Calculated properties

Measurements on Nb4N5 (I4/m) find a volume of 11.28 Å³/atom (diffraction). Calculations on Nb4N5 (I4/m) with DFT (r2SCAN) yield a V/N of 11 Å³/atom.
Calculations on holes in Pu2C3-type C$_3$Y$_2$ with r²SCAN+SOC (remark: The undoped crystal's own electrons and holes change the coefficient by 10 μV/K or more up to 10²¹ per cm³ at 300 K, up to 10²¹ at 600 K and up to 10²¹ at 900 K, and the second set's often at heavier doping and lower temperature too. Those values, of which some even have their sign reversed, hang on the overlap, and on giving electrons and holes the same relaxation time. r2SCAN can close a real gap. HSE06 gives these bands no gap) yield a thermopower at 300 K for a doping level of 1e+18 cm⁻³ of -16 μV/K, a thermopower at 300 K for a doping level of 1e+19 cm⁻³ of -16 μV/K, a thermopower at 300 K for a doping level of 1e+20 cm⁻³ of -12 μV/K and a thermopower at 300 K for a doping level of 1e+21 cm⁻³ of 23 μV/K.
With r²SCAN+SOC, we obtain for electrons in barium calcium tin sulfide (Ba$_2$CaSnS$_4$) (P2/m, monoclinic) a thermopower at 300 K for a doping level of 1e+18 cm⁻³ of -492 μV/K, a thermopower at 300 K for a doping level of 1e+19 cm⁻³ of -301 μV/K, a thermopower at 300 K for a doping level of 1e+20 cm⁻³ of -136 μV/K and a thermopower at 300 K for a doping level of 1e+21 cm⁻³ of -37 μV/K.
Calculations on quadruple perovskite CaCu$_3$Fe$_4$O$_{12}$ (Im-3, cubic) with r²SCAN+U yield a net magnetization of 0.0 μ_B/atom.
With DFT (r2SCAN), we obtain for MgZrIrPt (F-43m) a volume-specific absorption cross-section σ$_{abs}$/V of a small sphere in H₂O (400–700 nm) of 19 μm²/μm³ and a volume-specific absorption cross-section σ$_{abs}$/V of a small sphere in H₂O (700–1350 nm) of 6.2 μm²/μm³.
With r²SCAN+rVV10, we obtain for scandium indium oxide (Sc$_2$In$_4$O$_9$) (P-3c1, trigonal) a K$_0$ of 185 GPa.
With DFT (r2SCAN), we obtain for potassium thallium lanthanum fluoride (K$_2$TlLaF$_8$) (P2/m, monoclinic) a formation energy of -3.2 eV/atom.
Calculations on the (101) surface plane of chromium nitride (CrN) (Immm, orthorhombic) (outermost layer N, subsurface Cr) with DFT (r2SCAN) yield an occupied surface-state energy referenced to the valence band top of 0.30 eV and a half the trace of the surface stress tensor (tensile positive) of 0.4 N/m.
With DFT (PBEsol), we obtain for the (001) surface plane of titanium vanadium oxide (TiVO$_4$) (C2/m, monoclinic) (18.5 Å film) a net magnetization of 0.2 μ_B/atom.
With vdW-DF, we obtain for Ti2Ni3 (Cmcm) a DOS near E$_F$ (about ±0.2 eV) of 0.734 states/eV per atom.
With DFT (r2SCAN), we obtain for CSe$_5$Zr$_4$ (C2/m, monoclinic) a mean Bader charge on zirconium atoms of 1.89 e, a mean Bader charge on carbon atoms of -2.22 e and a mean Bader charge on selenium atoms of -1.07 e.
With DFT (r2SCAN), we obtain for strontium copper neptunium sulfide (SrCuNpS$_3$) (Cmcm, orthorhombic) a ΔE$_{hull}$ of 2 meV per atom, a cohesive energy E$_c$ of 4.97 eV/atom, a density of 5.88 g/cm^3 and an energy of formation including the spin-orbit interaction of -1.752 eV/atom.
Calculations on intermetallic FeNiAl$_2$ (Fm-3m, cubic) with DFT (r2SCAN) yield an unscreened free-carrier plasma energy ħω_p of 2.92 eV, a lowest plasmon frequency of 19.50 eV, a −ε′/ε″ (633 nm) of 0.41, an absorptance averaged over the solar spectrum in the opaque limit of 44 %, a visible light transmittance of a 10 nm film of 31 % and an average imaginary part of the interband relative permittivity (800–2500 nm) of 36.
With PET-MAD-S 1.6 (machine-learned potential), we obtain for Cl$_2$FRb (P4/mmm, tetragonal) (+1% uniaxial strain along [100], other dimensions held) (remark: without LO-TO splitting) a highest Γ-point phonon frequency of 468 1/cm.
Experimentally, SrZrO3 (Pnma) has a thermal conductivity of 0.0226 W/(cm K) (ceramic, 298.2 K, 88% dense). Calculations on SrZrO3 (Pnma) with DFT (r2SCAN) yield a κ$_{ph}$,a (300 K, r2SCAN BTE) of 3.72 W/mK, a r2SCAN lattice thermal conductivity κ$_L$ in the b direction at 300 K from the phonon Boltzmann equation of 3.90 W/mK, a lattice thermal conductivity κ$_L$ in the c direction at 300 K from the phonon BTE with the r2SCAN functional of 3.67 W/mK, a κ-weighted median phonon MFP (r2SCAN, BTE, 300 K) of 18.4 nm, an average LTC at 300 K excluding isotope scattering, from r2SCAN Boltzmann transport calculations of 3.79 W/mK and a r2SCAN BTE 4ph share of heat-carrying phonon scattering at T = 300 K of 11.0 %.
Calculations on $\mathrm{Al_{Ga}}$ (5-fold site) in intermetallic LaZnGa$_3$ (I4mm, tetragonal) (1 in 15) with PET-OMat-S (machine-learned potential) yield a ΔE$_{sub}$ of 0.2 eV.